With r2SCAN meta-GGA, we obtain for a (110)-oriented cubic Cr2GeS4 surface [No. 227] (half a layer of Cr termination above S) a work function of 5.0 eV.

With r²SCAN+rVV10, we obtain for rhombohedral rubidium lutetium chloride (Rb3LuCl6) [No. 148] a mean electron mass of 0.50 m_e.

With HSE06 hybrid DFT, we obtain for NaTlAgCl3 [P21/m] a calculated band gap of 3.4 eV.

Calculations on NbRhGe [Pnma] with r2SCAN meta-GGA yield a volume of 15 Å³/atom.

Calculations on orthorhombic Ti-Rh-Ga compound Ti6RhGa5 [No. 71] with r2SCAN meta-GGA yield a resistivity times mean free path along worst axis of 30.7 ×10⁻¹⁶ Ω m².

Calculations on SrGaAlS4 [P4/nbm] with r²SCAN+D3(BJ)-ATM yield a hole mass (harmonic mean over directions) of 0.895 m_e.

Calculations on a (11-20) slab of rhombohedral magnesium manganese titanium oxide (MgMnTi2O6) [No. 146] with HSE06, as a correction to r²SCAN+U+rVV10 (remark: a learned potential puts a cut that couldn't be used 0.30 J/m² lower) yield a surface ionisation energy by HSE06 of 6.73 eV and a surface electron affinity by HSE06 at the most stable face of 3.21 eV.

Calculations on the point defect Va_Ga in tetragonal gallium aluminum phosphide (GaAlP2) [No. 122] with HSE06 hybrid DFT (remark: further charges may be stable) yield a transition level above valence band (+3/+1) of 0.61 eV, a transition level below conduction band (+3/+1) of 1.68 eV, a transition level above valence band (+1/-2) of 1.19 eV, a transition level below conduction band (+1/-2) of 1.09 eV, a transition level above valence band (-2/-3) of 1.60 eV and a transition level below conduction band (-2/-3) of 0.68 eV.

Calculations on Pt (001) on top of Mn5Si3-type Ti5Si3 (10−10) with r²SCAN+rVV10 (remark: this method failed its lab check) yield a work of separation of 5.42 J/m², a work of adhesion (at most twice the metal's surface energy) of 5.00 J/m² and a contact angle of 0 degrees.

With r²SCAN+rVV10, we obtain for monoclinic Ca4Se3S [No. 13] a mean on site force constant (Ca) of 84 N/m, a mean on site force constant (Se) of 92 N/m and a mean on site force constant (S) of 83 N/m.

With r²SCAN+DMFT at 600 K with a fixed double counting, paramagnetic, we obtain for Ba2Rh5B4 [Fmmm] a paramagnet's gap by DMFT of 0.0 eV, a mass enhancement by DMFT of 1.05, an electronic heat capacity coefficient γ by DMFT, per formula unit of 10.3 mJ/(mol K²), a largest instantaneous local moment along one axis by DMFT of 1.19 μB and a paramagnet's largest lasting local moment along one axis by DMFT of 0.05 μB.

With r²SCAN with HSE06 band edges, we obtain for interstitial H in Na2PtSe2 [Cmc21] (in the growth that favours it most) a formation energy with Fermi level in mid gap of 1.70 eV.

With r2SCAN meta-GGA, we obtain for Zr2AlC MAX phase a reflectance (450 nm) of 47 %, a reflectance (550 nm) of 40 %, a reflectance (633 nm) of 45 % and a reflectance (650 nm) of 46 %.

With r²SCAN+U+rVV10, we obtain for triclinic mercury vanadium bromide (HgVBr3) [No. 2] a net moment of 0.4 μB/atom.

Calculations on orthorhombic Ti-Bi compound Ti63Bi [No. 42] with DFT (PBEsol) yield a shear modulus of 44 GPa and a Young's modulus of 117 GPa.

With r²SCAN+U, we obtain for cubic rubidium uranium oxide (RbUO3) [No. 221] (evaluated at temperature T = 300 K) a lattice thermal conductivity of 8.6 W/(m K), an isotopically pure lattice thermal conductivity of 8.7 W/(m K), a lattice thermal conductivity in 100 nm grains of 6.9 W/(m K), a lattice thermal diffusivity of 3.9 mm²/s, an isochoric heat capacity of 2.22 MJ/(m³ K) and a heat capacity weighted anharmonic linewidth percent of frequency of 2.1.

Calculations on tetragonal GeSiO4 [No. 82] with r2SCAN meta-GGA yield a calculated band gap of 5.6 eV.

Calculations on a (11-1) slab of monoclinic lutetium ruthenium oxide (Lu5Ru2O12) [No. 12] (Lu termination above 2 O, from the bulk band edges) with r2SCAN meta-GGA yield a surface ionization energy of 4.9 eV.

Calculations on electrons in ZnBe2S3 [Fdd2] with r²SCAN + SOC yield a highest power factor over relaxation time (300 K) of 7.6 ×10¹⁰ W/(m K² s), a highest power factor over relaxation time (600 K) of 25 ×10¹⁰ W/(m K² s) and a highest power factor over relaxation time (900 K) of 44 ×10¹⁰ W/(m K² s).

With r2SCAN meta-GGA, we obtain for Cd2P3I [C2/c] a bulk over shear modulus of 1.81, a longitudinal sound speed of 4.22 km/s, a transverse sound speed of 2.38 km/s, a mean sound speed of 2.65 km/s, a Debye temperature of 273 K and a minimum lattice thermal conductivity of 0.60 W/(m K).

Calculations on tetragonal Sc-W-Mo compound ScW4Mo5 [No. 123] with r2SCAN meta-GGA yield a field gradient Vzz (Sc) of -0.02 ×10²¹ V/m².

Calculations on Cu4Au3 [Immm] with r2SCAN meta-GGA yield a states at the Fermi level per eV per atom of its element (Cu 3d) of 0.10 and a states at the Fermi level per eV per atom of its element (Au 5d) of 0.077.

Calculations on tetragonal magnesium zinc cobalt oxide (Mg30ZnCoO32) [No. 123] with r²SCAN+U yield a field gradient Vzz (Zn) of 0.094 ×10²¹ V/m², a field gradient's asymmetry (Zn) of 0.01, a quadrupole coupling size (Zn) of 0.278 MHz, a highest NQR line (Zn) of 0.084 MHz, a field gradient Vzz (Co) of 10.7 ×10²¹ V/m² and a field gradient's asymmetry (Co) of 0.03.

Measurements on C7F5N (Cmce) find a volume of 12.83 Å³/atom (diffraction). Calculations on monoclinic C7F5N [No. 7] with rVV10 yield a volume of 13 Å³/atom.